First-principles data

Task: estimate the r2SCAN+rVV10 result for NH4In(C2O4)2·2H2O in P6222.
Answer: mean Bader charge (N) -1.19 e, mean Bader charge (H) 0.57 e, mean Bader charge (In) 2.08 e, mean Bader charge (C) 1.75 e and mean Bader charge (O) -1.24 e

Task: estimate the DFT (r2SCAN) result for Na2H2S in I4/mmm.
Answer: formation energy -0.7 eV per atom

Q: What does r2SCAN+rVV10 give for Cs4H2ClF in Imma?
A: The energy above hull is 43 meV/atom, the cohesive energy is 2.67 eV/atom and the density is 3.74 g/cm³.

Q: What does r2SCAN+U+rVV10 give for monoclinic ZnMoO4?
A: The formation energy is -1.9 eV per atom.
Experimentally, ZnMoO4 (P-1) has a formation enthalpy of -1139.7 kJ/mol.

Q: What does r2SCAN+rVV10 give for RbAuSe3 in C2/c?
A: The nearest neighbours (Au–Se) is 2.42 Å, the nearest neighbours (Se–Se) is 2.42 Å and the nearest neighbours (Rb–Se) is 3.38 Å.

Task: estimate the DFT (r2SCAN) result for BaZnSi in P63/mmc.
Answer: plasma energy (a) 2.4 eV and plasma energy (c) 1.3 eV

Task: estimate the r2SCAN+U result for NaNpSn2I8 in P2/m.
Answer: computed least direct gap 2.09 eV and computed band gap with spin-orbit coupling 1.92 eV

Q: What does DFT (r2SCAN) give for HfCuZn2 in Cmcm?
A: The absorption of a small sphere in water (400 to 700 nm) is 18 μm²/μm³ and the absorption of a small sphere in water (700 to 1350 nm) is 5.8 μm²/μm³.

Q: What does DFT (r2SCAN) give for Li2PtAl in F-43m?
A: The states at the Fermi level is 0.33 per eV per atom.

Q: What does DFT (r2SCAN) give for Ba3Ag2Al7 in R-3m?
A: The plasma frequency is 4.15 eV, the rms Fermi velocity is 6.06 ×10⁵ m/s, the resistivity times mean free path is 18.2 ×10⁻¹⁶ Ω m², the lowest plasma frequency is 3.90 eV, the highest plasma frequency is 4.27 eV and the resistivity times mean free path along best axis is 17.5 ×10⁻¹⁶ Ω m².

Task: estimate the DFT (r2SCAN) result for a NiRh2S4(110) slab in Fd-3m (terminated by Rh0.25S0.5 (out of RhS2), with NiRhS2 beneath and, on the other side, terminated by Rh0.75S1.5 (out of RhS2), with NiRhS2 beneath).
Answer: mean surface energy 1.09 J/m² and mean tensile surface stress averaged over directions 0.6 N/m

Task: estimate the r2SCANh result for inverse spinel CoFe2O4 in Imma.
Answer: computed band gap 1.3 eV

Task: estimate the r2SCAN+rVV10 with HSE06 band edges result for NaCl(100) on ZnPdF6(11-20).
Answer: valence offset (film less substrate) 2.34 eV and conduction offset (film less substrate) 5.12 eV

Q: What does r2SCAN+U shifted to the HSE06 gap give for MgMnSiO5 in P-1?
A: The onset of direct absorption at 1 per μm is 3.33 eV, the computed onset above band gap is 0.12 eV, the onset of direct absorption at 10 per μm is 3.39 eV, the direct absorption at 589 nm is 0.00 per μm and the efficiency of an ideal solar cell 0.5 μm thick by direct absorption is 1.7 %.

Task: estimate the DFT (r2SCAN) result for FeCo5Ge3 in P63/mcm.
Answer: states at the Fermi level 0.48 per eV per atom

Task: estimate the hybrid DFT (HSE06) result for conduction electrons in double perovskite Sr2NdTaO6.
Answer: Seebeck coefficient at 300 K (doping 1e+18 per cm³) -456 μV/K, Seebeck coefficient at 300 K (doping 1e+19 per cm³) -263 μV/K, Seebeck coefficient at 300 K (doping 1e+20 per cm³) -109 μV/K and Seebeck coefficient at 300 K (doping 1e+21 per cm³) -80 μV/K

Task: estimate the r2SCAN+rVV10 result for TlNF in P21/c.
Answer: hole density of states mass 12 m_e, effective density of valence states at 300 K 1e+21 per cm³ and distance to the next valence band 0.00 eV

Q: What does hybrid DFT (HSE06) give for a Cu2CdSiSe2S2(201) slab in C2 (Cu-terminated, with Se beneath, from the bulk band edges)?
A: The surface electron affinity is 3.9 eV.

Q: What does hybrid DFT (HSE06) give for Si at the As position paired with Be at the B position (SiAs–BeB) in c-BAs?
A: The binding energy (positive if they attract) (Fermi level at the valence band's top) is 0.08 eV, the binding energy (positive if they attract) (Fermi level at mid-gap) is -1.11 eV, the binding energy (positive if they attract) (Fermi level at the conduction band's bottom) is -1.20 eV and the binding energy (positive if they attract) (between neutral defects) is 0.08 eV.

Task: estimate the DFT (r2SCAN) result for Sc6CN2 in C2/m.
Answer: electrons per atom (filled shells, Sc 3d) 1.7, band centre from the Fermi level (filled shells, Sc 3d) -2.09 eV, electrons per atom (filled shells, C 2p) 3.5, band centre from the Fermi level (filled shells, C 2p) -2.59 eV, electrons per atom (filled shells, N 2p) 4.2 and band centre from the Fermi level (filled shells, N 2p) -4.29 eV

Task: estimate the r2SCAN+rVV10 result for a CsKAs(221) slab in P4/mbm.
Answer: work function 2.1 eV

Task: estimate the r2SCAN+rVV10 with HSE06 band edges result for O on Bi's site in BaMgBiF in P4/nmm (in the growth that favours it most).
Answer: formation energy with Fermi level in mid gap 1.85 eV

Q: What does HISS give for a Sc3Ag2Ga4(010) slab in C2/m (8.8 Å thin film)?
A: The work function is 4.2 eV.

Q: What does PET-OMAD-S (machine-learned potential) give for Sb at the Ge position (SbGe) (site 6 of 8) in Ge8SSe5Te2 in Pm (1 of 16 replaced) (remark: doubtful: it includes the strain energy of another functional's geometry)?
A: The substitution energy is 0.3 eV.

Q: What does hybrid DFT (HSE06) give for Sr6HfO8 in Fm-3m?
A: The computed band gap is 5.1 eV.

Task: estimate the HSE06 with spin–orbit coupling result for conduction electrons in YGeF7 in P21.
Answer: Seebeck coefficient at 900 K (doping 1e+18 per cm³) -601 μV/K, Seebeck coefficient at 900 K (doping 1e+19 per cm³) -404 μV/K, Seebeck coefficient at 900 K (doping 1e+20 per cm³) -213 μV/K and Seebeck coefficient at 900 K (doping 1e+21 per cm³) -59 μV/K

Task: estimate the hybrid DFT (HSE06) result for Bi3GaO6 in Cmc21.
Answer: computed band gap 3.7 eV

Task: estimate the hybrid DFT (HSE06) result for FrV2Br6 in C2/m.
Answer: sizes of the largest moments within atomic spheres (V) 2.53 μB

Q: What does DD-r2SCANH give for CB4Cl6O in R3m (at 1 GPa)?
A: The computed band gap is 7.2 eV.

Task: estimate the DFT (r2SCAN) result for ZrTaN in P4/nmm.
Answer: plasma energy 5.3 eV, root mean square Fermi speed 0.60 ×10⁶ m/s, states of both spins at Fermi level 0.43 per eV per atom, electron phonon coupling lambda 0.52, transport electron phonon coupling 0.63 and phonon energy below which half of the transport coupling lies 22 meV

Q: What does r2SCAN+rVV10 give for a film of CrB4(001) on hexagonal MoTe2(0001)?
A: The shortest distance across is 2.59 Å and the interface dipole is 0.54 eV.

Q: What does r2SCAN+U give for quadruple perovskite LaCu3Cr4O12?
A: The largest atomic moment is 2.22 μB, the magnetisation is 0.00 T and the lead of parallel spins over the best other order is -96 meV per magnetic atom.
Experiment gives LaCu3Cr4O12 (Im-3) an ordered moment of 1.6 μB (for Cr, 5 K, neutron powder diffraction).